DFT results

Q: What does DFT (r2SCAN) give for SrZnGaAl2 (I4mm)?
A: The formation energy per atom is -0.41 eV atom⁻¹.

Q: What does r2SCAN+rVV10 give for Cd2P2Se6 (R-3, rhombohedral)?
A: The number of electrons in occupied 4d states per Cd atom is 10, the VBM-referenced center of mass of the occupied Cd 4d partial DOS is -8.09 eV, the number of electrons in occupied 3p states per P atom is 3.0, the number of electrons in occupied 4p states per Se atom is 4.6 and the VBM-referenced center of mass of the occupied Se 4p partial DOS is -2.43 eV.

As measured, BiVO4 (C2/c) has a thermal conductivity of 1.74 W/(m K) (polycrystal, 96% dense, 295 K, laser flash diffusivity with DSC heat capacity).
Q: What does Boltzmann equation in r2SCAN give for dreyerite (BiVO4)?
A: The r2SCAN BTE coherent share of κ_lat at 300 K is 23.21 %, the lattice thermal conductivity anisotropy κ_max/κ_min at 300 K (r2SCAN) is 1.56, the r2SCAN phonon thermal conductivity κph in the direction of poorest heat conduction at 300 K is 1.60 W/m-K, the mean relative phonon linewidth at 300 K (r2SCAN) is 6.5 % and the BTE-calculated mean phonon thermal conductivity κph at 300 K using the r²SCAN functional is 1.90 W/m-K.

Q: What does DFT (r2SCAN) give for jeppeite (K2Ti6O13) (C2/m, monoclinic)?
A: The electron density-of-states effective mass is 10 m₀, the effective density of states in the conduction band at 300 K is 7.9e+20 per cm³, the energy distance from the lowest conduction band to the next is 0.01 eV, the effective mass of a hole (m*h) is 9.1 m₀, the hole density-of-states effective mass is 13 m₀ and the hole effective density of states (Nv) at 300 K is 1.1e+21 per cm³.

Q: What does r2SCAN+rVV10 give for sodium uranium plutonium selenide (Na4UPu3Se8) (R-3m, rhombohedral)?
A: The ΔE_hull is 0.0 meV per atom, the cohesive energy Ec is 4.43 eV atom⁻¹, the calculated density is 6.65 g cm⁻³ and the energy of formation including the spin-orbit interaction is -1.700 eV atom⁻¹.

Q: What does r2SCAN+rVV10 give for AuTe2Br (Cm)?
A: The electric field gradient Vzz at Br is 19.4 ×10²¹ V/m², the asymmetry parameter η of the Br EFG tensor is 0.68, the magnitude of e²qQ/h at the Br site is 145 MHz and the frequency of the uppermost Br NQR line is 77.6 MHz.

Experiment gives TbVO4 (I41/amd) a volume of 13.44 Å³/atom (diffraction).
Q: What does DFT (PBE) give for terbium vanadium oxide (TbVO4) (I41/amd, tetragonal)?
A: The volume per atom is 13.8 A^3/atom.

Q: What does DFT (r2SCAN) give for barium indium gallium fluoride (BaInGaF6) (P3m1, trigonal)?
A: The first-neighbor distance r(Ga–F) is 1.90 Å, the first-neighbor distance r(In–F) is 2.69 Å and the first-neighbor distance r(Ba–F) is 2.76 Å.

Task: estimate the r2SCAN+rVV10 with HSE06 band edges result for a Cs_{K} center in cesium potassium zirconium sulfide (CsKZrS3) (C2/c, monoclinic) (optimal growth conditions for forming the defect) (remark: further charges may be stable).
Answer: defect formation energy at mid-gap 0.46 eV

Q: What does HSEsol give for W2SiP (P4mm, tetragonal)?
A: The min. optical phonon freq. at Γ (imag. as negative) is 165.8 cm^-1.

Task: estimate the DFT (r2SCAN) result for lanthanum zinc germanide (LaZnGe) (P-6m2, hexagonal).
Answer: unit-cell parameter a 4.267 Å, lattice parameter c 4.418 Å, calculated density 6.601 g cm⁻³, average nearest-neighbor distance 2.745 Å and mean nearest-neighbour (NN) distance of germanium for a coordination number of 3 2.464 Å

Task: estimate the DFT (r2SCAN) result for Pd4Au3Sb (I4/mmm).
Answer: magnitude of e²qQ/h at the Sb site 82.9 MHz and frequency of the uppermost Sb NQR line 24.9 MHz